[r²SCAN] Sc5RuIn2 (Pbam): cell volume per atom = 22 Å³/atom
[r2SCAN+rVV10] C₁₂H₆N₄ (P1̄): cell volume per atom = 10 Å³/atom; vs experiment: volume 10.86 Å³/atom (150 K, diffraction)
[r2SCAN+U] CsCoF3 (C2/m): cell volume per atom = 17 Å³/atom; vs experiment: CsCoF3 (R-3m): volume 16.69 Å³/atom (diffraction)
[r²SCAN] SrTiNiP₂ (I4̄m2): cell volume per atom = 19 Å³/atom
[r²SCAN] Fe₅Ga₂Si (C2/m): cell volume per atom = 12 Å³/atom
[PBEsol] NaGaTe2 (P-4m2): cell volume per atom = 34 Å³/atom
[r2SCAN+U] NiNb2O6 (Pbcn): cell volume per atom = 11 Å³/atom; vs experiment: volume 11.16 Å³/atom (diffraction)
[r2SCAN+rVV10] C₁₂H₁₂Cl₂CuN₄O₁₀ (P1̄): cell volume per atom = 10 Å³/atom; vs experiment: volume 11.15 Å³/atom (293 K, diffraction)
[GAM] Ba₂CuO₃ (Immm), +3.6% (001) biaxial strain: cell volume per atom = 19 Å³/atom
[r2SCAN+rVV10] HgZn₂GaAsSe₃ (Pmm2): cell volume per atom = 24 Å³/atom
[SevenNet-l3i5 (machine-learned potential)] AgCuGa₂S₂Te₂ (C2): cell volume per atom = 25 Å³/atom
[HSE06] Rb₂ZnGeTe₄ (I4̄2m): cell volume per atom = 35 Å³/atom